DFT results

Task: estimate the vdW-DF3-opt2 result for RePS (Pmn21).
Answer: formation energy per atom -0.5 eV atom⁻¹

Task: estimate the r²SCAN result for sodium magnesium aluminum fluoride (NaMgAlF₆) (Cm).
Answer: theoretical density 3.03 g/cc and cohesive energy 4.97 eV atom⁻¹

Q: What does GGA-PBE give for AlGaAsSb (R3m) (biaxial ε∥ = +1.6%, (0001) plane)?
A: The computed band gap is 0.2 eV.

Q: What does r²SCAN give for lithium-doped ZnSe with a dopant concentration of 10^19 cm⁻³, grown at 1000 °C and anion share 1 (remark: in holes, at the solubility limit)?
A: The common logarithm of the doping limit per cubic centimetre is 20.19.

Q: What does r²SCAN+rVV10 give for bismuthyl fluoride (BiOF) (Pnma)?
A: The theoretical density is 9.49 g/cc, the energy relative to the most stable decomposition products is 14 meV atom⁻¹ and the cohesive energy is 4.09 eV atom⁻¹.
In experiments on BiOF (zavaritskite, P4/nmm), the density is 9.21 g/cm³ (calculated from X-ray cell).

Task: estimate the r²SCAN result for Mg2B2O5 (P-1).
Answer: electron effective mass m* 0.49 m_e

Q: What does r²SCAN give for V7CrB8P4 (P-6m2)?
A: The 300 K resistivity of 8-nm-wide square nanowires calculated with the r²SCAN functional is 25.6 uOhm cm.

Q: What does rev-vdW-DF2 give for AlOBr (Pca21)?
A: The formation energy per atom is -2.3 eV atom⁻¹.

Task: estimate the HSE result for InNaSiO₄ (Pnma).
Answer: computed band gap 4.8 eV

Q: What does r²SCAN+U give for iron gallium oxide (Fe₃Ga₃O₈) (C2/m)?
A: The theoretical density is 5.69 g/cc and the energy relative to the most stable decomposition products is 14 meV atom⁻¹.

Task: estimate the PBE linear response, Monte Carlo result for intermetallic FeCo₃NiAl₃ (R-3m) (transition: Curie).
Answer: linear-response Curie temperature TC 511 K

Q: What does r²SCAN+rVV10 give for ThSr₃As₂Te₂ (R-3m)?
A: The computed band gap is 1.1 eV.

Q: What does r²SCAN give for α-trisilicon tetranitride?
A: The hole conductivity effective mass (directional harmonic mean) is 1.404 m_e.

Task: estimate the DFT-LDA result for rubidium tin arsenide (RbSnAs) (P6₃mc).
Answer: computed band gap 0.3 eV

Task: estimate the HSE result for SbTeBr (Pnma).
Answer: computed band gap 1.5 eV

Q: What does GGA-PBE give for hexagonal trilithium phosphide?
A: The mean atomic volume is 15 Å³ per atom.
Experiment gives it a volume of 14.63 Å³/atom (167 K, diffraction).